First-principles data

Q: What does r²SCAN give for hexagonal indium mononitride?
A: The thermal expansion at 300 K (a) is 3.9 ppm/K, the thermal expansion at 300 K (b) is 3.9 ppm/K and the thermal expansion at 300 K (c) is 3.8 ppm/K.
Experimentally, InN (P63mc) has a linear thermal expansion coefficient of 3.8 10⁻⁶/K (in the basal plane, 295 K) and a linear thermal expansion coefficient of 3 10⁻⁶/K (along c).

Task: estimate the r²SCAN result for Fe6Zn (R-3m) (remark: the magnetic order is undecided).
Answer: largest atomic moment 2.95 μB, magnetisation 2.26 T, size of the spin polarisation at Fermi level 61 % and lead of parallel spins over the best other order 4 meV per magnetic atom

Q: What does HSE give for Cr3Ge (Pm-3n) (-3% biaxial strain in the (001) plane)?
A: The lowest optical phonon at the zone centre (negative if imaginary) is 156.4 cm⁻¹.

Task: estimate the r2SCAN with HSE06 band edges result for a sulfur antisite on the zinc site (S_{Zn}) in cadmium zinc sulfide (CdZnS₂) (Pna2₁) (Δμ at the growth limit of lowest defect ΔH_f).
Answer: formation energy with Fermi level at valence band top (charge +2) 1.06 eV, formation energy with Fermi level at valence band top (charge +1) 1.40 eV, formation energy with Fermi level at valence band top (charge 0) 2.16 eV, formation energy with Fermi level at valence band top (charge -1) 4.07 eV and formation energy with Fermi level at valence band top (charge -2) 6.13 eV

Q: What does r²SCAN give for Y2CrN (R-3m) (remark: without LO-TO splitting)?
A: The highest zone-center phonon frequency is 361 cm⁻¹.

Task: estimate the PBEsol+DMFT result for CoAg₃Al₃ intermetallic (R3m).
Answer: largest lasting moment of a d shell in the paramagnet 0.524 μB and largest instantaneous moment of a d shell 1.456 μB

Q: What does GGA-PBEsol give for iron cobalt boride (FeCo₂B) (Pnma)?
A: The mean spin polarisation of a current that phonons alone scatter is 87 %, the largest spin polarisation along any direction of a current that phonons alone scatter is 91 %, the size of the mean spin polarisation of a current that phonons alone scatter is 87 % and the phonon-limited resistivity at 300 K along the best direction is 24.56 μΩ cm.

Q: What does HSE06 with r2SCAN's spin-orbit shift give for MoO3 on HfNBr (remark: unreliable, as it has next to no gap)?
A: The calculated lower sheet's gap is 2.972 eV and the calculated upper sheet's gap is 3.037 eV.

Task: estimate the r²SCAN result for erbium nickel boride (ErNi₂B₂) (C2/c).
Answer: resistivity times mean free path along worst axis 24.2 ×10⁻¹⁶ Ω m²

Q: What does r²SCAN give for Ni3Ga7 (Im-3m)?
A: The plasma frequency is 4.90 eV, the rms Fermi velocity is 8.18 ×10⁵ m/s and the resistivity times mean free path is 17.3 ×10⁻¹⁶ Ω m².

Task: estimate the r2SCAN+rVV10 result for yttrium bismuth sulfide (Y₅Bi₄S) (I4/m).
Answer: shear modulus 40.3 GPa, Young's modulus 100 GPa, Poisson ratio 0.24, density 7.48 g/cm³, hydrostatic bulk modulus 65.2 GPa and universal anisotropy index 1.1

Task: estimate the r2SCAN+U result for lanthanum iron aluminum oxide (La₂FeAlO₆) (R3̄).
Answer: field gradient Vzz (Al) 0.161 ×10²¹ V/m², field gradient's asymmetry (Al) 0.01, quadrupole coupling size (Al) 0.571 MHz, highest NQR line (Al) 0.171 MHz, field gradient Vzz (O) 2.57 ×10²¹ V/m² and field gradient's asymmetry (O) 0.46

Task: estimate the r2SCAN+rVV10 result for CdClTeTl (P3m1).
Answer: field gradient Vzz (Tl) -0.103 ×10²¹ V/m², field gradient's asymmetry (Tl) 0.00, field gradient Vzz (Cd) 3.31 ×10²¹ V/m², field gradient's asymmetry (Cd) 0.00, field gradient Vzz (Te) -15.9 ×10²¹ V/m² and field gradient's asymmetry (Te) 0.00

Task: estimate the r²SCAN result for ScMgRh₄Ga₂ intermetallic (P4/mmm).
Answer: wavelength (dip in reflectance) 460 nm and reflectance (dip in reflectance) 41 %

Q: What does r²SCAN give for bismuth neptunium molybdenum oxide (Bi₂NpMoO₈) (Cmmm)?
A: The electron density of states mass is 4.5 m_e, the effective density of conduction states at 300 K is 2.4e+20 per cm³, the distance to the next conduction band of its spin is 0.20 eV, the hole mass is 2.4 m_e, the hole density of states mass is 2.9 m_e and the effective density of valence states at 300 K is 1.2e+20 per cm³.

Q: What does r²SCAN give for beta2-F₆Na₂Th?
A: The electron density of states mass is 20 m_e, the effective density of conduction states at 300 K is 2.2e+21 per cm³, the distance to the next conduction band is 0.23 eV, the hole mass is 4.2 m_e, the hole density of states mass is 12 m_e and the effective density of valence states at 300 K is 1e+21 per cm³.

Task: estimate the r2SCAN+rVV10 result for C₁₂H₂₀Cl₂PdS₂ (P1̄).
Answer: electrons per atom (filled shells, Cl 3p) 5.5 and band centre from the valence band top (filled shells, Cl 3p) -1.81 eV

Q: What does r2SCAN+U give for FeMgNiO₆Ru (R3)?
A: The density is 5.43 g/cm³ and the energy above competing phases is 18 meV/atom.

Task: estimate the r2SCAN+rVV10 with HSE06 band edges result for the TiN (100) (Fm3̄m)/InGaSb₂ (001) (P4̄m2) [zincblende (100)] interface (remark: this method failed a lab check: a barrier's change between two metals on one substrate).
Answer: electron barrier -0.04 eV and hole barrier 0.15 eV

Task: estimate the EAM (force field) result for TiCu2Al (Fm-3m) (-1.5% uniaxial strain along [110]).
Answer: lowest optical phonon at the zone centre (negative if imaginary) 144.2 cm⁻¹

Task: estimate the r2SCAN+SOC result for barium strontium magnesium antimonide (BaSrMgSb₂) (Cmc2₁) (remark: The undoped crystal's own electrons and holes change the coefficient by 10 μV/K or more up to 10¹⁸ per cm³ at 900 K, and the second set's often at heavier doping and lower temperature too. Those values hang on the gap, and on giving electrons and holes the same relaxation time. r2SCAN usually makes a gap too narrow. HSE06 gives these bands a gap of 0.86 eV).
Answer: undoped Seebeck coefficient (600 K) -161 μV/K and undoped Seebeck coefficient (900 K) -141 μV/K

Q: What does r2SCAN+SOC give for MgHg3Te4 (I-42m) (remark: The undoped crystal's own electrons and holes change the coefficient by 10 μV/K or more up to 10¹⁸ per cm³ at 300 K, up to 10¹⁹ at 600 K and up to 10¹⁹ at 900 K, and the second set's often at heavier doping and lower temperature too. Those values, of which some even have their sign reversed, hang on the gap, and on giving electrons and holes the same relaxation time. r2SCAN usually makes a gap too narrow. HSE06 gives these bands a gap of 0.54 eV)?
A: The undoped conductivity over relaxation time (300 K) is 0.026 ×10¹⁸ per Ω m s, the undoped conductivity over relaxation time (600 K) is 0.36 ×10¹⁸ per Ω m s and the undoped conductivity over relaxation time (900 K) is 1.0 ×10¹⁸ per Ω m s.

Q: What does r²SCAN give for hafnium vanadium tungsten oxide (HfV₂WO₁₀) (P4) (at a pressure of 10 GPa)?
A: The volume is 11.5 Å³ per atom.

Q: What does r²SCAN give for La₆Ir₂Pt intermetallic (P3̄1m)?
A: The density is 7.70 g/cm³, the energy above competing phases is 33 meV/atom, the cohesive energy is 5.56 eV/atom and the states at Fermi level is 0.75 per eV per atom.